Simulation summary

| Formula | Symmetry | Theory | Result | expt. |
|---|---|---|---|---|
| PbFeGe3O7(OH)2·H2O | P21/m | r2SCAN+U | largest spin moment within a sphere 3.45 μB; best other order less best altermagnet -2.3 meV per magnetic atom | - |
| CsLiNpS3 | Cmcm | r2SCAN+rVV10 | largest spin moment within a sphere 2.92 μB | - |
| AgBiMnCl6 | P-31c | r2SCAN+U+rVV10 | largest spin moment within a sphere 4.49 μB | - |
| Gd6Zn23 | Fm-3m | r2SCAN | largest spin moment within a sphere 7.19 μB; best other order less best altermagnet -20 meV per magnetic atom | - |
| NiPdCu2 | Pmmn | r2SCAN | largest spin moment within a sphere 0.65 μB | - |
| Li8Fe4O11 | P1 | r2SCAN+U | largest spin moment within a sphere 3.93 μB | - |
| CuMoO4-III | - | r2SCAN | largest spin moment within a sphere 0.65 μB | - |
| Cu2FeSiS4 | Pmn21 | r2SCAN | largest spin moment within a sphere 3.21 μB; best other order less best altermagnet -7.3 meV per magnetic atom | ordered moment 2.9 μB (for Fe, 2 K, neutron powder diffraction) |
| Mg2Co3Sb | R-3m | r2SCAN | largest spin moment within a sphere 1.63 μB | - |
| V6AuGe | Pm-3 | r2SCAN | largest spin moment within a sphere 1.10 μB | - |
| NaCa3IrO6 | R-3c | r2SCAN | largest spin moment within a sphere 0.79 μB; best other order less best altermagnet -1.7 meV per magnetic atom | - |
| CaCo2Ga | R-3m | r2SCAN | largest spin moment within a sphere 1.65 μB | - |
| VNiSi | Pnma | r2SCAN | largest spin moment within a sphere 1.33 μB; best other order less best altermagnet -52 meV per magnetic atom | - |
| Ni(C2H8N2)(C2O4) | C2/m | r2SCAN+rVV10 | largest spin moment within a sphere 1.64 μB | - |
| Sc2Mg5Zr | Amm2 | r2SCAN | largest spin moment within a sphere 0.38 μB | - |
| InV2O6 | P-1 | r2SCAN+U | largest spin moment within a sphere 0.70 μB | - |